Computed values

Crystal  Symmetry  Theory  Result  expt.
Fe<sub>2</sub>O<sub>3</sub>·2H<sub>2</sub>O  C2  r²SCAN+U+rVV10  largest site-resolved magnetic moment 3.68 Bohr magnetons; magnetization 0.00 T; energy gain of the FM state over the most stable alternative spin configuration -283 meV per magnetic atom  -
MgCoSe<sub>2</sub>  P-4m2  r2SCAN  net magnetic moment μ 0.0 μ_B/atom  -
sodium tellurate(IV)  Cc  r2SCAN  volume 15 Å³ per atom  Na2TeO3 (P21/c): volume 14.67 Å³/atom (diffraction)
fluorite-type copper dialuminide  -  PBE  volume 16 Å³ per atom  CuAl2 (I4/mcm): volume 14.96 Å³/atom (diffraction)
NaIn<sub>2</sub>Sn  P4/mmm  r2SCAN  calculated density 6.06 g cm⁻³; cohesive energy 2.41 eV/atom; density of states at the Fermi level 0.35 per eV per atom  -
YPt2B2C  I4/mmm  r2SCAN  calculated density 11.05 g cm⁻³; formation energy ΔE<sub>cp</sub> relative to the most competing phases 62 meV/atom; cohesive energy 6.61 eV/atom; density of states at the Fermi level 0.37 per eV per atom  -
Cu2ZrBr6  R-3  r²SCAN+D4  hole effective mass in the heaviest direction 27.01 mₑ; hole DOS mass 6.69 mₑ; splitting between the top two valence bands at the VBM 0.00 eV; minimum splitting between the top two valence bands near the VBM 0.00 eV; average in-plane m<sub>h</sub>* 1.69 mₑ  -
CsBeBr<sub>3</sub>  R3m  HSE06  theoretical minimum direct band gap 5.90 eV  -